ordered Mg0.6Cd0.4O (space group Immm) / r2SCAN+D3(BJ)-ATM / V/N: 10.8 Å³/atom
Li11Si6As5Te22 (space group P1), gap: HSE06, wavelength: 589, thickness: 30 / r2SCAN+rVV10 with independent particles and HSE06's gap, at long wavelengths / static refractive index in the independent-particle approximation: 3.49 / long-wavelength birefringence in the independent-particle approximation: 0.346
ScAlN2 (space group P3m1), on the lattice of GaAlN2 / LDA / directionally averaged hole effective mass (harmonic mean): 1.732 m₀
La2AcIn (space group P4/mmm) / r2SCAN+rVV10 / ρ: 7.63 g/cc / energy above the convex hull of competing phases: 27 meV/atom / energy of cohesion: 4.09 eV per atom / density of states at the Fermi level: 1.04 per eV per atom
NaIr3O9 (space group P-3m1) / r2SCAN / ρ: 7.61 g/cc / energy above the convex hull of competing phases: 260 meV/atom / energy of cohesion: 4.33 eV per atom / density of states at the Fermi level: 0.32 per eV per atom
Cs2AgBr4 (space group I4/mmm) / vdW-DF3-opt2 / V/N: 36.1 Å³/atom
ordered Ta0.5Nb0.5Mo (space group P4/mmm) / PBEsol / softest optical mode frequency at q = 0 (negative if unstable): 121.2 cm-1 / basal-plane ρe-ph at 300 K: 4.402 μΩ-cm / electron mean free path at 300 K: 15.86 nm
MgBeSi (space group P4/nmm) / phonons alone in r2SCAN, at 300 K / electron mean free path λ at 300 K (r2SCAN): 7.7 nm
NaMgAs (space group F-43m) / r2SCAN / ρ: 2.96 g/cc / energy of cohesion: 2.59 eV per atom
TaSeF3 (space group Cc) / r2SCAN+rVV10 / V/N: 18.3 Å³/atom
Sr3PBr3 (space group Pm-3m) / r2SCAN+rVV10 / formation enthalpy: -2.08 eV per atom
K2Hg2PtCl8 (space group C2/m) / r2SCAN+rVV10 / V/N: 25.9 Å³/atom
MnCrGeO6 (space group P4_2nm), double counting: following, kelvin: 600 / PBEsol+DMFT at 600 K, paramagnetic / computed energy gap of the paramagnetic state from dynamical mean-field theory: 0.3 eV / largest long-time local moment (z component, paramagnetic DMFT): 2.9 μB / largest DMFT instantaneous on-site magnetic moment (z component): 3.14 μB
HfSeS (space group P3m1), temperature: 300 / r2SCAN+D4 / lattice thermal conductivity along the most conductive direction at 300 K (BTE, r2SCAN): 14.45 W/mK / vdW-corrected r2SCAN phonon thermal conductivity κph in the direction of poorest heat conduction at 300 K: 1.73 W/mK / r2SCAN Boltzmann-transport lattice thermal conductivity anisotropy (highest/lowest direction) at 300 K: 8.36 / r2SCAN-BTE orientationally averaged lattice thermal conductivity at 300 K in the isotopically pure limit: 10.29 W/mK / r2SCAN BTE mode-averaged phonon linewidth normalized by frequency at 300 K: 3.2 % / phonon mean free path at 50% cumulative lattice thermal conductivity at 300 K (BTE, r2SCAN): 70.4 nm
Mg2C (space group Fm-3m), -3.6% uniaxial strain along [001], other dimensions held / GW (G0W0@PBE) / computed energy band gap: 1.09 eV
Ta3Co5B2 (space group P4/mbm) / PBE / net spin moment: 0.00 μ_B/atom
Fe5Sn3 (space group Cmcm) / r2SCAN / net spin moment: 1.53 μ_B/atom
NaYS2 (space group R-3m) / r2SCAN+rVV10 (remark: without LO-TO splitting) / highest optical phonon frequency at Γ: 281 cm-1 [observed: highest zone-centre phonon 279 cm⁻¹ (powder, Raman)]
Cu2BeBr4 (space group I-42m) / r2SCAN / ρ: 4.54 g/cc / energy above the convex hull of competing phases: 28 meV/atom / energy of cohesion: 3.10 eV per atom
TlCd2GaTe4 (space group I-42m) / r2SCAN / V/N: 35.0 Å³/atom
Tl2InGaF6 (space group Fm-3m) / HSE06 / computed smallest direct band-gap energy Eg,dir: 2.93 eV
GaB2N2P (space group I-4m2), +2.4% biaxial strain in the (001) plane / PBEsol on HSE06 bands+SOC / isotropically averaged electron mobility μe at 300 K: 151.5 cm²/(V s) / electron mobility μn (avg. in strained plane, T = 300 K): 207.1 cm²/(V s) / 300 K electron mobility, perpendicular to the plane of strain: 40.48 cm²/(V s) / hole mobility at 300 K averaged over x, y and z: 118.5 cm²/(V s) / 300 K average hole mobility in the plane of the applied strain: 135.9 cm²/(V s) / out-of-plane hole mobility at 300 K (normal to the strain plane): 83.69 cm²/(V s)
zinc-blende InP (space group F-43m), +2% biaxial strain in the (111) plane, other dimensions held / PBEsol / energy relative to the unstrained structure: 9.725 meV/atom / mean in-plane normal stress in the tension-positive convention: 2.955 GPa
ordered Ga0.5Al0.5Sb (space group P-4m2) / PET-OMat-S (machine-learned potential) / softest optical mode frequency at q = 0 (negative if unstable): 61.61 cm-1 / mean κ_lat (T = 300 K): 30.65 W/mK / κL (⊥ c, 300 K): 31.46 W/mK / c-axis phonon thermal conductivity κph at T = 300 K: 29.03 W/mK / average κL at 300 K (isotopically pure): 31.17 W/mK